At the hybrid DFT (HSE06) level, KAgF3 (Pnma) shows a largest absolute integrated magnetization in any Ag atomic sphere of 0.59 Bohr magnetons and a largest absolute integrated magnetization in any F atomic sphere of 0.10 Bohr magnetons. When it is measured, the ordered moment is 0.47 μB (orthorhombic distorted perovskite, for Ag, 2 K, powder neutron diffraction).

At the r2SCAN+rVV10 level, CeCd3As3 (Cmcm, No. 63) shows an E_hull of 0.0 meV atom⁻¹, a cohesive energy of the solid of 3.13 eV per atom and a crystal density of 6.50 g/cm^3.

At the DFT (r2SCAN) level, Sc2CoAl4Si2 (I4/mmm, No. 139) shows a plasma frequency along the a axis of 3.5 eV and a plasma energy along the c axis of 2.0 eV.

According to r2SCAN+rVV10, NbMoCo2Si2 (Pmn21) has a formation energy from the elements of -0.6 eV per atom.

According to DFT (r2SCAN), CrFe2Ni9 (P4/mmm, No. 123) has a unit-cell edge length a of 3.526 Å, a lattice parameter c of 10.56 Å, a crystal density of 8.752 g/cm^3 and an avg. NN distance r_NN of 2.473 Å.

According to r2SCAN+rVV10, Cu2C4N2H3SCl (P-1, No. 2) has a single-crystal elastic constant C24 of -5.3 GPa, a single-crystal elastic constant C25 of 10.2 GPa, a single-crystal elastic constant C26 of -21.2 GPa, a single-crystal elastic constant C34 of -1.8 GPa, a single-crystal elastic constant C35 of -5.3 GPa and a single-crystal elastic constant C36 of -0.2 GPa.

According to DFT (LDA), Hg2Zn3SeTe4 (R3m) (remark: doubtful: it includes the strain energy of another functional's geometry) has a formation energy from the elements of -0.2 eV per atom.

At the DFT (r2SCAN) level, La5ZnPb3 (P6_3/mcm, No. 193) shows a formation energy from the elements of -0.7 eV per atom.

According to hybrid DFT (HSE06), CaCr6S8 (R-3) has a calculated bandgap energy of 0.7 eV.

At the r2SCAN+D3(BJ) level, C6H4S4 (P-1, No. 2) (pressurized to 1 GPa) shows a d_max from C to its first coordination shell of 1.351 Å and a dilatation ΔV/V of -6.746 %.

At the DFT (r2SCAN) level, the (10-1) surface of Sr2ZnO3 (C2/c) shows a surface energy σ of 0.7 J/m2.

According to DFT (r2SCAN), MgMoO4·H2O (P-1, No. 2) has a G of 31.6 GPa, a Young's modulus (Y) of 79.3 GPa, a Poisson ratio (ν) of 0.25, a crystal density of 3.17 g/cm^3, a bulk modulus (K) of 51.1 GPa and an A^U of 0.83.

According to r2SCAN with HSE06 band edges, O replacing N (ON) in MgMoN2 (P6_3/mmc, No. 194) (at the allowed chemical potentials that minimize its formation energy) (remark: further charges may be stable) has a formation energy at the VBM for charge state -1 of 3.19 eV.

According to DFT (r2SCAN), Ti11S2 (C2/m, No. 12) has a largest local moment of 1.06 Bohr magnetons, a μ_0M of 0.00 T, a magnitude of the spin polarization at the Fermi level of 0.00 % and an energetic preference for ferromagnetism over the lowest-lying alternative ordering of -56 meV per magnetic atom.

At the r2SCAN+rVV10 level, Sr2Sc3Bi4 (P2_1/c, No. 14) shows a bare plasma frequency ω_pl of 0.82 eV, a r.m.s. Fermi speed of 1.30 ×10⁵ m/s, an interconnect figure of merit ρλ of 105 ×10⁻¹⁶ Ω m², an ω_p,min of 0.76 eV, a plasma frequency along the direction where it is highest of 0.84 eV and a resistivity–mean free path product along the best axis of 98.9 ×10⁻¹⁶ Ω m².

At the DFT (PBEsol) level, CaB2Te4 (Cccm, No. 66) shows an average volume per atom of 26 Å^3/atom.

According to r2SCAN+rVV10, Rb4EuI6 (R-3c, No. 167) has an E_hull of 0.0 meV atom⁻¹, a cohesive energy of the solid of 3.07 eV per atom, a crystal density of 4.14 g/cm^3 and a formation enthalpy with spin-orbit coupling of -1.745 eV per atom.

At the SevenNet-l3i5 (machine-learned potential) level, MgTi2O4 (Cmcm) shows a Hill shear modulus of 76.27 GPa, a modulus of elasticity (Hill average) of 200.0 GPa, a VRH Poisson's ratio of 0.311, an isotropic aggregate V_P of 7.984 km/s, an aggregate shear-wave velocity V_S of 4.181 km/s and a θ_D from elastic constants of 646.1 K.

At the DFT (r2SCAN) level, HfNi4Ga (F-43m, No. 216) shows an unscreened Drude plasma frequency ħω_p of 3.22 eV, a lowest plasmon energy of 16.33 eV, a solar absorptance of an opaque sample of 40 %, a visible light transmittance of a 10 nm film of 22 % and an average imaginary part of the interband relative permittivity (800–2500 nm) of 45.

At the r2SCAN shifted to the HSE06 gap level, NaSb3O4Br2 (Amm2, No. 38) shows a calculated absorption onset relative to the band gap of 1.02 eV, a direct absorption onset at α = 10 μm⁻¹ of 3.69 eV, a direct absorption coefficient at 589 nm of 0.00 per μm and an ideal solar cell efficiency η (thickness L = 0.5 μm, direct absorption) of 0.9 %.

According to r2SCAN+U+rVV10, Ni2SnO5 (C2/c, No. 15) has an average volume per atom of 10 Å^3/atom.

According to DFT (r2SCAN), LaMg11Ni (C2/m) has a bulk modulus B_0 of 44 GPa.

According to HLE16, RbC2O2 (C2/m, No. 12) has an average high-frequency dielectric constant of 2.269 and an orientationally averaged refractive index in the long-wavelength limit of 1.506.

At the DFT (r2SCAN) level, RhSnRuO6 (P4_2nm, No. 102) shows a bulk modulus B_0 of 241 GPa.